Within DFT (r2SCAN), AlAuS2 [R-3m] is found to have a calculated direct band gap of 2.486 eV.

RbAu [Fm-3m] (on the lattice of CsAu) was studied in DFT (LDA), where its calculated direct band gap equals 2.046 eV.

Hf3Si4C7 [R3m] (on the lattice of Ti3Si4C7) was studied in hybrid DFT (HSE06), where its calculated direct band gap equals 1.567 eV.

BiRhTi [F-43m] was studied in hybrid DFT (HSE06), where its calculated direct band gap equals 2.130 eV and its directional harmonic mean hole mass ⟨1/m_h*⟩⁻¹ equals 0.538 m_0.

Within SCAN+rVV10, Cd3Zn2SeTe4 [R3m] is found to have a calculated direct band gap of 0.733 eV.

Ag2BaGeSSe3 [P1] was studied in evGW0@r2SCAN, where its calculated direct band gap equals 1.668 eV.

InMn2AgTe4 [I-42m] (-0.75% isotropic strain within the (001) plane) was studied in DD-RSH-CAM, where its calculated direct band gap equals 2.135 eV and its highest spin magnetic moment among all atomic sites equals 4.721 μB.

CuInSi2O6 [R3] was studied in hybrid DFT (HSE06), where its calculated direct band gap equals 2.349 eV.

Within HSEsol, Al3BP4 [Amm2] is found to have a calculated direct band gap of 1.699 eV.

Within CAM-B3LYP, LiBi4Sb3O14 [C2/c] is found to have a calculated direct band gap of 6.697 eV.

Within DFT (r2SCAN), hexagonal beta-CuCNS (+1% (10-10) biaxial strain, out-of-plane dimension fixed) is found to have a calculated direct band gap of 2.649 eV. Measurements on CuCNS (rhombohedral beta-CuCNS, R3m) find a smallest direct gap of 3.84 eV (film, UV-vis absorption).

Within hybrid DFT (HSE06), a (001) thin film of PbF3 (approximately 9 Å thick, with Br on the outermost F sites) is found to have a calculated direct band gap of 3.362 eV.